crystal, space group, case, experiment, method, remark, result
Y2PdPt3Al2, "P3m1, #156", -, -, PBEsol + spin-orbit coupling, -, plasma energy 4.3 eV; root mean square Fermi speed 0.49 ×10⁶ m/s; coupling weighted logarithmic mean phonon energy 14 meV; coupling weighted root mean square phonon energy 18 meV; lambda times mean square phonon energy 110 meV²; phonon energy below which half of lambda lies 14 meV
NaPb2LaS4, I4/mmm, at 300 K, -, r2SCAN+rVV10, -, frequency below which heat is carried in 100 nm grains (50%) 73 cm-1; frequency below which heat is carried in 100 nm grains (90%) 162 cm-1
Rb2AgNbS4, Fddd, -, -, r2SCAN+rVV10, -, rms displacement along one axis at 298 K (Rb) 0.189 Å; rms displacement along one axis at 298 K (Ag) 0.182 Å; rms displacement along one axis at 298 K (Nb) 0.118 Å; rms displacement along one axis at 298 K (S) 0.154 Å
NbP2, "C2/m, #12", -, -, DFT-r2SCAN, "metallic, and in good metals electrons carry most of the heat", bulk over shear modulus 1.44; longitudinal sound speed 7.61 km/s; transverse sound speed 4.57 km/s; mean sound speed 5.05 km/s; Debye temperature 596 K; minimum lattice thermal conductivity 1.5 W/(m K)
α-NiMoO4, -, "neutral Ni vacancy defect (VNi), 4g site at (0, 0.19, 0), under Ni-rich conditions", -, r2SCAN+U, -, defect formation energy 5.40 eV
K2SnF4, "Fdd2, #43", -, -, DFT-HSE06, -, computed band gap 4.41 eV
Ti5Re4Rh, "P4/mmm, #123", -, -, DFT-r2SCAN, -, energy of formation -0.56 eV/atom
Zn2PtO4, Imma, at 600 K, -, DFT-r2SCAN, -, lattice thermal conductivity (a) 7.0 W/(m K); lattice thermal conductivity (b) 13 W/(m K); lattice thermal conductivity (c) 7.5 W/(m K)
La5Y3Sb8, "R-3m, #166", -, -, r2SCAN+rVV10, -, volume 32.8 Å³/atom
amorphous Co90P10 (at.%), -, -, -, DFT-r2SCAN, a learned potential made the glass; some cells are partly ordered, harmonic heat capacity (100 K) 0.237 J/(g K); harmonic heat capacity (150 K) 0.322 J/(g K); harmonic heat capacity (200 K) 0.366 J/(g K); harmonic heat capacity (250 K) 0.391 J/(g K); harmonic heat capacity (300 K) 0.406 J/(g K); harmonic heat capacity (400 K) 0.422 J/(g K)
NiAlF5, "Immm, #71", -, -, DFT-HSE06, -, sizes of the largest moments within atomic spheres (Ni) 1.76 μB
ordered P2Se0.75S0.25, "P1, #1", -, -, rVV10, -, bulk modulus 24 GPa
RbSc(SeO3)2, P63mc, electrons, -, r2SCAN + spin-orbit coupling, -, Seebeck coefficient at 300 K (doping 1e+18 per cm³) -716 μV/K; Seebeck coefficient at 300 K (doping 1e+19 per cm³) -518 μV/K; Seebeck coefficient at 300 K (doping 1e+20 per cm³) -325 μV/K; Seebeck coefficient at 300 K (doping 1e+21 per cm³) -154 μV/K
2H-MoTe2, "P63/mmc, #194", at T = 600 K, -, r2SCAN+rVV10, -, lattice thermal conductivity 8.8 W/(m K); isotopically pure lattice thermal conductivity 9.1 W/(m K); lattice thermal conductivity in 100 nm grains 5.7 W/(m K); lattice thermal diffusivity 5.5 mm²/s; isochoric heat capacity 1.59 MJ/(m³ K); heat capacity weighted anharmonic linewidth percent of frequency 0.86
Ti3In, I4/mmm, -, -, DFT-r2SCAN, doubtful, "resistivity times mean free path, ρλ (along c) 35.02 10⁻¹⁶ Ω m²"
Li2BiS3, "P-1, #2", -, -, DFT-HSE06, -, computed least direct gap 2.12 eV; computed band gap with spin-orbit coupling 1.77 eV; computed least direct gap with spin-orbit coupling 1.87 eV
ordered In3.5Ga0.5Bi, "C2/c, #15", -, -, r2SCAN+rVV10, -, states at Fermi level with spin-orbit coupling 0.41 per eV per atom
SrPd3Si, "P4/nmm, #129", -, -, DFT-r2SCAN, -, permittivity at 633 nm (ε1) -3.1; permittivity at 633 nm (ε2) 20
SnS, Pnma, -, "thermal conductivity 1.23 W/(m K) (polycrystal, 295 K, less the electrons' part, laser flash)", Boltzmann equation in r2SCAN+rVV10, -, "share of the lattice thermal conductivity that is tunnelling between modes at 300 K by the Boltzmann equation in r2SCAN 4.53 %; ratio of the best direction's lattice thermal conductivity to the worst's at 300 K by the Boltzmann equation in r2SCAN 2.92; lattice thermal conductivity in r2SCAN with dispersion forces at 300 K in the worst direction 1.43 W/(m K); mean width of the phonons, as a share of their frequency, in r2SCAN with dispersion forces at 300 K 2.2 %; mean lattice thermal conductivity at 300 K by the Boltzmann equation in r2SCAN 2.47 W/(m K)"
Mg5VN5, "Pbcm, #57", -, -, DFT-r2SCAN, -, shear modulus 72 GPa; Young's modulus 181 GPa
K2Gd2Sb2Se9, C2/m, -, -, r2SCAN+rVV10, -, computed band gap 1.14 eV
Ni2ScAsO6, "R3, #146", -, -, r2SCAN+U, -, quadrupole coupling size (As) 6.78 MHz; highest NQR line (As) 3.39 MHz
Y4RuAg3, P4/mmm, -, -, DFT-r2SCAN, "metallic, and in good metals electrons carry most of the heat", electronic thermal conductivity by Wiedemann Franz at 300 K 36 W/(m K); bulk over shear modulus 2.56; longitudinal sound speed 4.14 km/s; transverse sound speed 2.10 km/s; mean sound speed 2.35 km/s; Debye temperature 247 K; minimum lattice thermal conductivity 0.58 W/(m K)
Ba4GeBr3, P2/c, -, -, r2SCAN+rVV10, -, mean Bader basin volume (Ba) 31.4 Å³; mean Bader basin volume (Ge) 50.7 Å³; mean Bader basin volume (Br) 41.2 Å³